First-principles data

[LDA] ZrAsP (Pnma): formation energy = -1.0 eV per atom
[PBEsol] Zr2Ni (I4/mcm), at 6 GPa: volume = 17 Å³ per atom; vs experiment: Zr2Ni (I4/mcm) at ambient pressure: volume = 18.32 Å³/atom (diffraction)
[r²SCAN] PbVS₂ (P6₃/mmc, hexagonal): volume = 21 Å³ per atom
[r²SCAN] MnCoNi3Ga4 (P4/mmm) (remark: the magnetic order is undecided): largest atomic moment = 3.67 μB, magnetisation = 0.51 T, size of the spin polarisation at Fermi level = 16 %, lead of parallel spins over the best other order = 3 meV per magnetic atom
[MACE-MPA-0 (machine-learned potential)] TiAgCuAl (P4mm): elastic constant C44 = 81.62 GPa, Poisson's ratio (Hill average) = 0.320, longitudinal speed of sound in a polycrystal = 5.281 km/s, transverse speed of sound in a polycrystal = 2.719 km/s, elastic Debye temperature = 365.2 K
[HSE06@PBE] c-BAs: computed band gap = 1.8 eV; vs experiment: band gap = 1.8 eV (approximate value)
[LDA] KYTe₂ (R3̄m, rhombohedral): formation energy = -1.4 eV per atom
[r²SCAN] TbZrSb (I4/mmm, tetragonal): formation energy = -0.9 eV per atom
[r²SCAN] WOs (P4/mmm): shear modulus = 169 GPa, Young's modulus = 438 GPa
[r2SCAN+rVV10] LiCa3N (P63/mmc): density = 1.69 g/cm³, energy above competing phases = 31 meV/atom, cohesive energy = 3.15 eV/atom, states at Fermi level = 0.48 per eV per atom
[r²SCAN] Na₂HgCl₄ (Pbam, orthorhombic): formation energy = -1.5 eV per atom
[PBEsol+DMFT at 600 K, paramagnetic] BaTcO3 (Pm-3m), double counting: following, kelvin: 600: paramagnet's gap by DMFT = 0.9 eV, paramagnet's largest lasting local moment along one axis by DMFT = 2.5 μB, largest instantaneous local moment along one axis by DMFT = 2.77 μB